Computed values

At the r²SCAN level, tetragonal Y3Cu2B2N3 [I4/mmm] shows a mean atomic volume of 12.4 A^3/atom.

At the r²SCAN+rVV10 level, lizardite-1T (Mg3Si2O5(OH)4) shows a mean atomic volume of 9.8 A^3/atom. As measured, Mg3Si2O5(OH)4 (P31m) has a volume of 9.90 Å³/atom (diffraction).

At the HSE level, FeSi-type ZrSb shows a mean atomic volume of 22.4 A^3/atom.

According to r²SCANh, tetragonal AgAlSnS4 [I-4] has a mean atomic volume of 24.1 A^3/atom.

According to r²SCAN, 2H-Au has a mean atomic volume of 17.6 A^3/atom. In experiments on it, the volume is 17.77 Å³/atom (diffraction).

According to r²SCAN, Pt3Zn2Ga [Cmmm] has a mean atomic volume of 14.3 A^3/atom.

At the BEEF-vdW level, cubic Pd7Pb [Fm-3m] (pressure: 2 GPa) shows a mean atomic volume of 16.5 A^3/atom.

According to r²SCAN, monoclinic RbAg3Se2 [C2/m] has a mean atomic volume of 25.1 A^3/atom. Measurements on RbAg3Se2 (C2/m) find a volume of 24.75 Å³/atom (diffraction).

According to OFR2, tetragonal Ti2WNi [P4/mmm] has a mean atomic volume of 14.5 A^3/atom.

At the r²SCAN level, tetragonal Sc2SSe2 [I41md] (pressure: 2 GPa) shows a mean atomic volume of 31.0 A^3/atom.

According to r²SCAN, tetragonal BaAc2ZnO5 [I4/mcm] has a mean atomic volume of 16.5 A^3/atom.

At the r²SCAN level, tetragonal Ni15ZnSn4 [P4/mmm] shows a mean atomic volume of 12.2 A^3/atom.

According to r²SCAN+rVV10, Cs2Cd3Te4 [P42/mcm] has a mean atomic volume of 37.4 A^3/atom. In experiments on Cs2Cd3Te4 (Ibam), the volume is 37.08 Å³/atom (diffraction).

At the LDA level, NaAlO2 [P63/mmc] shows a mean atomic volume of 10.8 A^3/atom.

According to mBEEF, β-YAl3 has a mean atomic volume of 19.3 A^3/atom.

According to r²SCAN, Sc3Zr2In4 [C2/m] has a mean atomic volume of 22.6 A^3/atom.